Calculated properties

Crystal & Space group & System & Method & Result & experiment \\
\hline
calcium platinum hydride (CaPtH2) & No. 123 & - & PET-OMAD, harmonic (on a structure that the potential relaxed and DFT didn't) & frequency of the softest zone-centre optic mode with a machine-learning interatomic potential (negative when imaginary) 153 1/cm; MLIP highest zone-center phonon frequency without the non-analytical correction 1101 1/cm; minimum phonon frequency over cell-doubling q-points with a machine-learned interatomic potential (negative values denote imaginary frequencies) 56 1/cm; imaginary soft-mode frequency from an ML potential (most negative value, 0 if none) 0 1/cm; highest phonon wavenumber calculated with a machine-learning force field 1142 1/cm; average phonon frequency from a machine-learning interatomic potential 499 1/cm & - \\
intermetallic NaZr2Zn6 & No. 191 & - & PET-MAD, harmonic (on a structure that the potential relaxed and DFT didn't) & frequency of the softest zone-centre optic mode with a machine-learning interatomic potential (negative when imaginary) 67 1/cm; MLIP highest zone-center phonon frequency without the non-analytical correction 219 1/cm; minimum phonon frequency over cell-doubling q-points with a machine-learned interatomic potential (negative values denote imaginary frequencies) 18 1/cm; imaginary soft-mode frequency from an ML potential (most negative value, 0 if none) 0 1/cm; highest phonon wavenumber calculated with a machine-learning force field 239 1/cm; average phonon frequency from a machine-learning interatomic potential 144 1/cm & - \\
lanthanum nickel antimonide (La3Ni20Sb6) & No. 225 & element: La & a learned potential, harmonic, on a structure that the potential relaxed and DFT didn't & frequency of the softest zone-centre optic mode with a machine-learning interatomic potential (negative when imaginary) -80 1/cm; MLIP highest zone-center phonon frequency without the non-analytical correction 285 1/cm; minimum phonon frequency over cell-doubling q-points with a machine-learned interatomic potential (negative values denote imaginary frequencies) -94 1/cm; imaginary soft-mode frequency from an ML potential (most negative value, 0 if none) -94 1/cm; highest phonon wavenumber calculated with a machine-learning force field 290 1/cm & - \\
ScBSe3 & No. 167 & element: B & a learned potential, harmonic, on a structure that the potential relaxed and DFT didn't & frequency of the softest zone-centre optic mode with a machine-learning interatomic potential (negative when imaginary) 50 1/cm; MLIP highest zone-center phonon frequency without the non-analytical correction 739 1/cm; minimum phonon frequency over cell-doubling q-points with a machine-learned interatomic potential (negative values denote imaginary frequencies) 50 1/cm; imaginary soft-mode frequency from an ML potential (most negative value, 0 if none) 0 1/cm; highest phonon wavenumber calculated with a machine-learning force field 781 1/cm; average phonon frequency from a machine-learning interatomic potential 247 1/cm & - \\
Ruddlesden-Popper Sr2TiO4 & - & - & a learned potential, harmonic, on a structure that the potential relaxed and DFT didn't & frequency of the softest zone-centre optic mode with a machine-learning interatomic potential (negative when imaginary) 123 1/cm; MLIP highest zone-center phonon frequency without the non-analytical correction 580 1/cm; minimum phonon frequency over cell-doubling q-points with a machine-learned interatomic potential (negative values denote imaginary frequencies) 72 1/cm; imaginary soft-mode frequency from an ML potential (most negative value, 0 if none) 0 1/cm; highest phonon wavenumber calculated with a machine-learning force field 842 1/cm; average phonon frequency from a machine-learning interatomic potential 307 1/cm & highest zone-centre phonon = 578 cm⁻¹ (powder, Raman) \\
SrIr3Si2 & P6/mmm & element: Sr & PET-MAD, harmonic (on a structure that the potential relaxed and DFT didn't) & frequency of the softest zone-centre optic mode with a machine-learning interatomic potential (negative when imaginary) 89 1/cm; MLIP highest zone-center phonon frequency without the non-analytical correction 425 1/cm; minimum phonon frequency over cell-doubling q-points with a machine-learned interatomic potential (negative values denote imaginary frequencies) -103 1/cm; imaginary soft-mode frequency from an ML potential (most negative value, 0 if none) -103 1/cm; highest phonon wavenumber calculated with a machine-learning force field 453 1/cm & - \\
NiBeAs & F-43m & element: Be & a learned potential, harmonic, on a structure that the potential relaxed and DFT didn't & frequency of the softest zone-centre optic mode with a machine-learning interatomic potential (negative when imaginary) 236 1/cm; MLIP highest zone-center phonon frequency without the non-analytical correction 319 1/cm; minimum phonon frequency over cell-doubling q-points with a machine-learned interatomic potential (negative values denote imaginary frequencies) 59 1/cm; imaginary soft-mode frequency from an ML potential (most negative value, 0 if none) 0 1/cm; highest phonon wavenumber calculated with a machine-learning force field 377 1/cm; average phonon frequency from a machine-learning interatomic potential 237 1/cm & - \\
intermetallic Sr2Hg & No. 123 & - & PET-MAD, harmonic, on a structure that the potential relaxed and DFT didn't & frequency of the softest zone-centre optic mode with a machine-learning interatomic potential (negative when imaginary) 34 1/cm; MLIP highest zone-center phonon frequency without the non-analytical correction 117 1/cm; minimum phonon frequency over cell-doubling q-points with a machine-learned interatomic potential (negative values denote imaginary frequencies) 15 1/cm; imaginary soft-mode frequency from an ML potential (most negative value, 0 if none) 0 1/cm; highest phonon wavenumber calculated with a machine-learning force field 127 1/cm; average phonon frequency from a machine-learning interatomic potential 72 1/cm & - \\
TiCrH3 & P4/nmm & element: H & a learned potential, harmonic, on a structure that the potential relaxed and DFT didn't & frequency of the softest zone-centre optic mode with a machine-learning interatomic potential (negative when imaginary) 155 1/cm; MLIP highest zone-center phonon frequency without the non-analytical correction 1421 1/cm; minimum phonon frequency over cell-doubling q-points with a machine-learned interatomic potential (negative values denote imaginary frequencies) 75 1/cm; imaginary soft-mode frequency from an ML potential (most negative value, 0 if none) 0 1/cm; highest phonon wavenumber calculated with a machine-learning force field 1442 1/cm; average phonon frequency from a machine-learning interatomic potential 873 1/cm & - \\
Ca3Y6Cu5Si5 & P-6m2 & element: Ca & a learned potential, harmonic, on a structure that the potential relaxed and DFT didn't & frequency of the softest zone-centre optic mode with a machine-learning interatomic potential (negative when imaginary) 30 1/cm; MLIP highest zone-center phonon frequency without the non-analytical correction 344 1/cm; minimum phonon frequency over cell-doubling q-points with a machine-learned interatomic potential (negative values denote imaginary frequencies) 8 1/cm; imaginary soft-mode frequency from an ML potential (most negative value, 0 if none) 0 1/cm; highest phonon wavenumber calculated with a machine-learning force field 372 1/cm; average phonon frequency from a machine-learning interatomic potential 173 1/cm & - \\
GaNH2I2 & No. 20 & - & a learned potential, harmonic, on a structure that the potential relaxed and DFT didn't & frequency of the softest zone-centre optic mode with a machine-learning interatomic potential (negative when imaginary) -5 1/cm; MLIP highest zone-center phonon frequency without the non-analytical correction 3428 1/cm; minimum phonon frequency over cell-doubling q-points with a machine-learned interatomic potential (negative values denote imaginary frequencies) -15 1/cm; imaginary soft-mode frequency from an ML potential (most negative value, 0 if none) -15 1/cm; highest phonon wavenumber calculated with a machine-learning force field 3432 1/cm & - \\
intermetallic ThScIn2Sn4 & No. 139 & element: Sc & PET-MAD, harmonic (on a structure that the potential relaxed and DFT didn't) & frequency of the softest zone-centre optic mode with a machine-learning interatomic potential (negative when imaginary) -18 1/cm; MLIP highest zone-center phonon frequency without the non-analytical correction 155 1/cm; minimum phonon frequency over cell-doubling q-points with a machine-learned interatomic potential (negative values denote imaginary frequencies) -39 1/cm; imaginary soft-mode frequency from an ML potential (most negative value, 0 if none) -39 1/cm; highest phonon wavenumber calculated with a machine-learning force field 155 1/cm & - \\
gadolinium magnesium osmium hydride (GdMgOsH6) & No. 216 & element: H & PET-OMat, harmonic, on a structure that the potential relaxed and DFT didn't & frequency of the softest zone-centre optic mode with a machine-learning interatomic potential (negative when imaginary) -124 1/cm; MLIP highest zone-center phonon frequency without the non-analytical correction 1979 1/cm; minimum phonon frequency over cell-doubling q-points with a machine-learned interatomic potential (negative values denote imaginary frequencies) -122 1/cm; imaginary soft-mode frequency from an ML potential (most negative value, 0 if none) -124 1/cm; highest phonon wavenumber calculated with a machine-learning force field 1979 1/cm & - \\
Cs6Te2BrCl & P4mm & - & a learned potential, harmonic, on a structure that the potential relaxed and DFT didn't & frequency of the softest zone-centre optic mode with a machine-learning interatomic potential (negative when imaginary) 22 1/cm; MLIP highest zone-center phonon frequency without the non-analytical correction 111 1/cm; minimum phonon frequency over cell-doubling q-points with a machine-learned interatomic potential (negative values denote imaginary frequencies) 11 1/cm; imaginary soft-mode frequency from an ML potential (most negative value, 0 if none) 0 1/cm; highest phonon wavenumber calculated with a machine-learning force field 123 1/cm; average phonon frequency from a machine-learning interatomic potential 63 1/cm & - \\
Na5GeP3O12 & No. 155 & - & PET-MAD, harmonic, on a structure that the potential relaxed and DFT didn't & frequency of the softest zone-centre optic mode with a machine-learning interatomic potential (negative when imaginary) 59 1/cm; MLIP highest zone-center phonon frequency without the non-analytical correction 1153 1/cm; minimum phonon frequency over cell-doubling q-points with a machine-learned interatomic potential (negative values denote imaginary frequencies) 14 1/cm; imaginary soft-mode frequency from an ML potential (most negative value, 0 if none) 0 1/cm; highest phonon wavenumber calculated with a machine-learning force field 1170 1/cm; average phonon frequency from a machine-learning interatomic potential 430 1/cm & - \\
cesium lead bromide (CsPbBr3) & No. 62 & - & a learned potential, harmonic, on a structure that the potential relaxed and DFT didn't & frequency of the softest zone-centre optic mode with a machine-learning interatomic potential (negative when imaginary) 19 1/cm; MLIP highest zone-center phonon frequency without the non-analytical correction 158 1/cm; minimum phonon frequency over cell-doubling q-points with a machine-learned interatomic potential (negative values denote imaginary frequencies) 12 1/cm; imaginary soft-mode frequency from an ML potential (most negative value, 0 if none) 0 1/cm; highest phonon wavenumber calculated with a machine-learning force field 159 1/cm; average phonon frequency from a machine-learning interatomic potential 71 1/cm & - \\